Reported measurements

## Zn2Si3Pb4SO15 (P21, Z = 2, diffraction)
Experimental results
volume of the conventional unit cell: 719.5 Å³, or 14.39 Å³ per atom

## AgCd (β', B2, Pm-3m, Z = 1, phase below 210 °C)
Experimental results
volume of the conventional unit cell: 36.93 Å³, or 18.46 Å³ per atom

## Zr3Cd3AgF20 (P63/m, Z = 2, diffraction)
Experimental results
volume of the conventional unit cell: 794.2 Å³, or 14.71 Å³ per atom

## SrGaSnH (P3m1, Z = 1, diffraction)
Experimental results
volume of the conventional unit cell: 90.35 Å³, or 22.59 Å³ per atom

## MgNH (P6/m, 36 atoms per cell, neutron diffraction)
Experimental results
volume of the conventional unit cell: 427.5 Å³, or 11.87 Å³ per atom

## CaCu5 (P6/mmm, Z = 1)
Experimental results
volume of the conventional unit cell: 91.21 Å³, or 15.20 Å³ per atom

## TlClO4 (cubic, F-43m, 24 atoms per cell, high-temperature phase, above 266 C)
Experimental results
volume of the conventional unit cell: 460.1 Å³, or 19.17 Å³ per atom

## Zn2CuAu (Fm-3m, Z = 4, diffraction)
Experimental results
volume of the conventional unit cell: 230 Å³, or 14.38 Å³ per atom

## Bi2Sr2CaCu2O8 (2212, I4/mmm, 30 atoms per cell, oxygen content 8+delta, delta unspecified; tetragonal subcell)
Experimental results
volume of the conventional unit cell: 445.8 Å³, or 14.86 Å³ per atom

## Co2B (C16 type, I4/mcm, Z = 4)
Experimental results
volume of the conventional unit cell: 106.2 Å³, or 8.85 Å³ per atom

## MgPdF6 (R-3, hexagonal axes, Z = 3, diffraction)
Experimental results
volume of the conventional unit cell: 289.5 Å³, or 12.06 Å³ per atom

## LaIn3 (Pm-3m, 4 atoms per cell)
Experimental results
volume of the conventional unit cell: 106.4 Å³, or 26.61 Å³ per atom

## Rb6Br4O (R-3c, hexagonal axes, Z = 6, diffraction)
Experimental results
volume of the conventional unit cell: 2439 Å³, or 36.95 Å³ per atom

## ZnCO3 (R-3c, hexagonal axes, Z = 6, single crystal, single-crystal X-ray diffraction)
Experimental results
volume of the conventional unit cell: 280.5 Å³, or 9.35 Å³ per atom

## V (Im-3m, 2 atoms per cell, polycrystal, wire, before zinc uptake, X-ray diffraction)
Experimental results
volume of the conventional unit cell: 27.76 Å³, or 13.88 Å³ per atom

## MgVO3 (Cmc21, 20 atoms per cell, diffraction)
Experimental results
volume of the conventional unit cell: 278.1 Å³, or 13.91 Å³ per atom

## SnAs (rock salt, Fm-3m, Z = 4)
Experimental results
volume of the conventional unit cell: 185.2 Å³, or 23.15 Å³ per atom

## MnSnRh2 (Fm-3m, 16 atoms per cell, diffraction)
Experimental results
volume of the conventional unit cell: 243.2 Å³, or 15.20 Å³ per atom

## Sr2CoReO6 (rock-salt-ordered double perovskite, I4/m, Z = 2)
Experimental results
volume of the conventional unit cell: 246.3 Å³, or 12.32 Å³ per atom

## HgTe (zincblende (B3), F-43m, Z = 4)
Experimental results
volume of the conventional unit cell: 263.4 Å³, or 32.92 Å³ per atom

## LaTa3O9 (Pnma, 52 atoms per cell, diffraction)
Experimental results
volume of the conventional unit cell: 629.7 Å³, or 12.11 Å³ per atom

## N2O5 (P63/mmc, 14 atoms per cell, 213 K)
Experimental results
volume of the conventional unit cell: 166.5 Å³, or 11.89 Å³ per atom

## GaSb (cubic, F-43m, Z = 4)
Experimental results
volume of the conventional unit cell: 227 Å³, or 28.37 Å³ per atom

## MnH8C3N2O6 (Pna21, Z = 4, 200 K, diffraction)
Experimental results
volume of the conventional unit cell: 820.4 Å³, or 10.25 Å³ per atom

## CaAgAs (P-62m, 9 atoms per cell, powder XRD)
Experimental results
volume of the conventional unit cell: 192.1 Å³, or 21.35 Å³ per atom

## BaTiO3 (R3m, hexagonal axes, 15 atoms per cell, diffraction)
Experimental results
volume of the conventional unit cell: 192.5 Å³, or 12.83 Å³ per atom

## C7H11NO5 (P-1, Z = 2, 295 K, diffraction)
Experimental results
volume of the conventional unit cell: 434.3 Å³, or 9.05 Å³ per atom

## Ru7B3 (hexagonal Ru7B3, P63mc, Z = 2, ceramic, 300 K, powder XRD)
Experimental results
volume of the conventional unit cell: 227.4 Å³, or 11.37 Å³ per atom

## H12C4BrN (P4/nmm, Z = 2, 150 K, diffraction)
Experimental results
volume of the conventional unit cell: 320.1 Å³, or 8.89 Å³ per atom

## CePdHg (P-62m, Z = 3)
Experimental results
volume of the conventional unit cell: 204.5 Å³, or 22.72 Å³ per atom

## Mg3Al2Si3O12 (Ia-3d, Z = 8, 300 K, diffraction)
Experimental results
volume of the conventional unit cell: 1503 Å³, or 9.39 Å³ per atom

## Cs3Zr2P5S18 (Cc, 112 atoms per cell, diffraction)
Experimental results
volume of the conventional unit cell: 3141 Å³, or 28.04 Å³ per atom